DFT results

r²SCAN run on Ni2In-type MnNiGe finished: mean atomic volume = 13.1 Å^3/atom
r²SCAN run on Mn3CP (space group Cmcm) finished: mean atomic volume = 11.0 Å^3/atom
r²SCAN+rVV10 run on HoCu4Al8 (space group I4/mmm) finished: mean atomic volume = 14.8 Å^3/atom
r²SCAN run on Hf2TiSiO8 (space group I-4m2), at 6 GPa finished: mean atomic volume = 11.2 Å^3/atom
r²SCAN run on SrAlON (space group Pca21) finished: mean atomic volume = 14.2 Å^3/atom
PBEsol run on TaSi4C3Ge2 (space group Cm) finished: mean atomic volume = 14.0 Å^3/atom
r²SCAN+rVV10 run on SrPb2MgCl8 (space group P2/m) finished: mean atomic volume = 28.8 Å^3/atom
HSEsol run on yttria (space group R-3c) finished: mean atomic volume = 14.1 Å^3/atom [measured: Y2O3 (Ia-3): volume = 14.87 Å³/atom (diffraction)]
r²SCAN+rVV10 run on Hg8Mo3O13 (space group P2/c) finished: mean atomic volume = 16.8 Å^3/atom
PET-OMat-S (machine-learned potential) run on Sc6AlN7 (space group I4/mmm) finished: mean atomic volume = 11.2 Å^3/atom
r²SCAN run on 3R-calcium disilicide finished: mean atomic volume = 22.4 Å^3/atom [measured: CaSi2 (P-3m1): volume = 22.25 Å³/atom (diffraction)]
r²SCAN run on CaHfPt2As2 (space group P6_3/mmc) finished: mean atomic volume = 19.6 Å^3/atom